Simulation summary

Within PBEsol, Ti3Ga4 (Immm) is found to have a density of states within about 0.2 eV of the Fermi level of 0.515 states/eV per atom. Within HSE06+D3, Mo₃Po₂S₄ (Cmcm, no. 63) is found to have a volume of 19.6 Å³/atom. Ni₃Pa₂O₈ (C2/m, no. 12) was studied in HSE06, where its calculated band gap equals 4.00 eV. Mg2CoSe3 (P-3m1) was studied in r²SCAN+rVV10, where its density equals 4.94 g/cm³, its energy above competing phases equals 93 meV/atom and its cohesive energy equals 3.78 eV/atom. Within PBEsol, the (010) surface of ordered Mg₀.₅Cd₀.₅Se₀.₅Te₀.₅ (Cc, no. 9) (13.2 Å film) is found to have a surface ionization energy of 5.78 eV. Within r²SCAN0, baghdadite (Ca₃ZrSi₂O₉) is found to have a volume of 12.9 Å³/atom. Experimentally, it has a volume of 13.05 Å³/atom (diffraction). Within r2SCAN, ThFe4Sb12 (Im-3) is found to have a magnetic moment of 0.00 μB/atom. ordered Rb₀.₅K₀.₅TlO (Cm, no. 8) was studied in r2SCAN, where its calculated band gap equals 1.55 eV. YAsSe (Pnma, no. 62) was studied in r2SCAN, where its field gradient Vzz (Y) equals 2.60 ×10²¹ V/m², its field gradient's asymmetry (Y) equals 0.27, its field gradient Vzz (As) equals -31.6 ×10²¹ V/m², its field gradient's asymmetry (As) equals 0.21, its quadrupole coupling size (As) equals 238 MHz and its highest NQR line (As) equals 120 MHz. DyCoSn2 (P-1) was studied in r2SCAN (remark: 4f moments left out), where its log moment slope with log volume equals 2.05 and its hydrostatic bulk modulus equals 77.1 GPa. KMo(SO₄)₂ (P-3, no. 147) was studied in r²SCAN+U, where its energy above hull equals 0.0 meV/atom and its density equals 3.24 g/cm³. Within r²SCAN+rVV10, La₂N (R-3m, no. 166) is found to have a bulk modulus of 48 GPa. Ba₂CuZrSe₅ (Cmc2₁, no. 36) was studied in r²SCAN+rVV10, where its mean Bader basin volume (Ba) equals 26.0 Å³, its mean Bader basin volume (Cu) equals 14.4 Å³, its mean Bader basin volume (Zr) equals 13.8 Å³ and its mean Bader basin volume (Se) equals 32.7 Å³. Within r2SCAN, chalcopyrite zinc germanium arsenide (I-42d, no. 122) (at 600 K) is found to have a median free path (heat carriers) of 96 nm, a median speed (heat carriers) of 2.6 km/s and a median lifetime (heat carriers) of 31 ps. ordered Sn₀.₅Ge₂.₅C (R3m, no. 160) was studied in PBEsol, where its lowest optical phonon at the zone centre (negative if imaginary) equals 48.41 cm⁻¹. EuNi₂Si₂N (I4/mmm, no. 139) was studied in r2SCAN, where its absorption of a small sphere in water (400 to 700 nm) equals 25 μm²/μm³ and its absorption of a small sphere in water (700 to 1350 nm) equals 8.4 μm²/μm³. ordered AlSi₀.₅Ge₀.₅P (Cm, no. 8) was studied in r²SCAN+D3(BJ) (remark: doubtful), where its mean electronic relative permittivity equals 9.326 and its long-wavelength refractive index (mean over directions) equals 3.054. Within r2SCAN, Ca₂LaSi₆ (P6/mmm, no. 191) is found to have a states at the Fermi level per eV per atom of its element (Ca 3d) of 0.30, a states at the Fermi level per eV per atom of its element (La 5d) of 0.48, a states at the Fermi level per eV per atom of its element (La 4f) of 0.20 and a states at the Fermi level per eV per atom of its element (Si 3p) of 0.33. CuAl₂(101) deposited on SrTa₂O₆(101) was studied in r²SCAN+rVV10 with HSE06 band edges (remark: this method failed a lab check: a barrier's change between two metals on one substrate), where its electron barrier equals 0.62 eV and its hole barrier equals 4.18 eV. Ti3NbAl2 (P-3m1) was studied in PBEsol, where its bulk modulus equals 133 GPa. Within optB88-vdW, monoclinic chromium(III) chloride is found to have a formation energy of -1.39 eV/atom. As measured, it has a formation enthalpy of -136.2 kcal/mol (violet form). Within r²SCAN+rVV10, Ba₂PCl(10-14)/Te(10-10) is found to have a work of separation of 0.85 J/m², a shortest distance across of 2.50 Å and an interface dipole of -1.72 eV. Within HSE06, n-type conduction in TmCuSn (P6₃/mmc, no. 194) is found to have a highest power factor over relaxation time (300 K) of 0.12 ×10¹⁰ W/(m K² s), a highest power factor over relaxation time (600 K) of 0.54 ×10¹⁰ W/(m K² s) and a highest power factor over relaxation time (900 K) of 1.4 ×10¹⁰ W/(m K² s). Au₄GaGe (P2/m, no. 10) was studied in r2SCAN, where its formation energy equals 0.01 eV/atom.